{"formula": "BaCaMgTe3", "sg": "Cmcm", "xc": "HSE06 hybrid DFT", "calculated direct gap Eg^dir [eV]": 2.30, "calculated Eg (with SOC) [eV]": 1.92, "calculated spin-orbit-corrected direct band-gap energy [eV]": 2.17}
{"formula": "hexagonal LiIO3", "xc": "GW (G0W0@r2SCAN)", "calculated direct gap Eg^dir [eV]": 6.40, "quasiparticle renormalization factor Z at the VBM": 0.76, "QP weight at the CBM": 0.82, "calculated Eg (with SOC) [eV]": 6.22, "calculated spin-orbit-corrected direct band-gap energy [eV]": 6.28, "observed": "band gap 4.37 eV (room-temperature experimental gap)"}